Simulation summary

We ran r2SCAN+U+rVV10 on Mn4(C2O4)(PO4)2·2H2O [P21/c] and found that its electrons per atom (filled shells, P 3p) is 1.0, its band centre from the valence band top (filled shells, P 3p) is -6.36 eV, its electrons per atom (filled shells, O 2p) is 5.0 and its band centre from the valence band top (filled shells, O 2p) is -4.55 eV. We ran HSE06 with spin–orbit coupling on negative charge carriers (e⁻) in CdZn2Se3 [Cc, #9] and found that its Seebeck coefficient at 300 K (doping 1e+18 per cm³) is -233 μV/K, its Seebeck coefficient at 300 K (doping 1e+19 per cm³) is -81 μV/K and its Seebeck coefficient at 300 K (doping 1e+20 per cm³) is -22 μV/K. We ran r²SCAN on Sr2PdAl3 [Cm, #8] and found that its shear modulus is 27 GPa and its Young's modulus is 67 GPa. We ran r²SCAN on SnSiO3 [P2/c, #13] (at T = 600 K) and found that its frequency below which heat is carried (50%) is 45 cm-1 and its frequency below which heat is carried (90%) is 479 cm-1. We ran r2SCAN+rVV10 on Ca4BiAs2 [I-42d, #122] and found that its colour CIELAB (L*) is 59, its colour CIELAB (a*) is -6, its colour CIELAB (b*) is -14 and its colour CIELAB (C*) is 15. When sulvanite-type Cu3VTe4 [P-43m, #215] is calculated with r2SCAN+rVV10, the lattice thermal conductivity along a at 300 K by the Boltzmann equation in r2SCAN is 6.79 W/(m K), the lattice thermal conductivity along b at 300 K by the Boltzmann equation in r2SCAN is 6.79 W/(m K), the lattice thermal conductivity along c at 300 K by the Boltzmann equation in r2SCAN is 6.79 W/(m K), the free path beyond which half of the heat is carried at 300 K by the Boltzmann equation in r2SCAN is 109.7 nm, the mean lattice thermal conductivity with one isotope of each element at 300 K by the Boltzmann equation in r2SCAN is 6.94 W/(m K) and the share of the heat-carrying phonons' scattering that is by four-phonon collisions at 300 K by the Boltzmann equation in r2SCAN is 11.9 %. We ran HSE on C16H14CdN6S4 [P-1] and found that its theoretical least direct gap is 3.41 eV and its theoretical band gap with spin-orbit coupling is 3.37 eV. We ran r2SCAN0 on BeMg2ZnTe4 [P-42m] and found that its energy of mixing from BeZn3Te4 and BeMg3Te4 in the P-43m structure is 10.68 meV/atom. We ran r²SCAN on Rb2CrPu3O12 [C2/m, #12] and found that its electron effective mass is 3.50 m_e. We ran rVV10 on skutterudite RhSb3 and found that its volume is 27 Å³/atom. Measurements on it find a volume of 24.59 Å³/atom (diffraction). We ran r2SCAN+U+rVV10 on ZnMn3O7·3H2O [R-3] and found that its rms displacement at 298 K (H, c) is 0.219 Å and its rms displacement at 298 K (H, perpendicular to c) is 0.214 Å. When Ba3Pt4Al4 [Cmcm, #63] is calculated with r²SCAN, the nearest neighbours (Pt–Al) is 2.49 Å and the nearest neighbours (Ba–Pt) is 3.33 Å. When a LuSi/InP (001) Schottky junction is calculated with r2SCAN with HSE06 band edges (remark: this method failed its lab check), the electron barrier is 0.23 eV and the hole barrier is 1.11 eV. When ZnSc2Te4 spinel is calculated with r2SCAN+rVV10, the colour CIELAB (L*) is 69, the colour CIELAB (a*) is -1, the colour CIELAB (b*) is 11 and the colour CIELAB (C*) is 11. When Sr2Pt3AgSb4 [P-4m2] is calculated with r²SCAN, the states at the Fermi level is 0.33 per eV per atom. When LaNi4Zn [P-6m2, #187] is calculated with r²SCAN, the permittivity at 633 nm (ε1) is -5.9 and the permittivity at 633 nm (ε2) is 22. We ran r²SCAN on Ta3VRu2 [P4/mmm, #123] and found that its colour CIELAB (L*) is 79, its colour CIELAB (a*) is 1, its colour CIELAB (b*) is 2 and its colour CIELAB (C*) is 2. When C8H24AsInSi2 [P-1] is calculated with r2SCAN+rVV10, the field gradient Vzz (In) is -27.8 ×10²¹ V/m², the field gradient's asymmetry (In) is 0.80, the quadrupole coupling size (In) is 520 MHz, the highest NQR line (In) is 81.9 MHz, the field gradient Vzz (As) is 5.19 ×10²¹ V/m² and the field gradient's asymmetry (As) is 0.97. When Li3Pa3Se8 [R-3m, #166] is calculated with r2SCAN+rVV10, the states at the Fermi level is 0.27 per eV per atom. We ran HSE on BaGa2As2O7 [R32, #155] and found that its theoretical band gap is 5.4 eV. We ran r²SCAN on Hf3Ni4Zn2 [C2/m] and found that its formation energy is -0.4 eV/atom. When Pb4ZnCuO6 [C2/m] (on the lattice of Ba4ZnCuO6) is calculated with GGA-PBEsol, the lowest optical phonon at the zone centre (negative if imaginary) is -177.2 cm⁻¹. We ran r2SCAN+rVV10 on HgGe4I8 [C2/m] and found that its theoretical least direct gap is 2.02 eV and its theoretical band gap with spin-orbit coupling is 1.81 eV. We ran r²SCAN on Sm4Fe3B6 [C2/m, #12] and found that its shear modulus is 44.0 GPa, its Young's modulus is 115 GPa, its Poisson ratio is 0.30, its density is 7.40 g/cm³, its hydrostatic bulk modulus is 91.6 GPa and its universal anisotropy index is 12.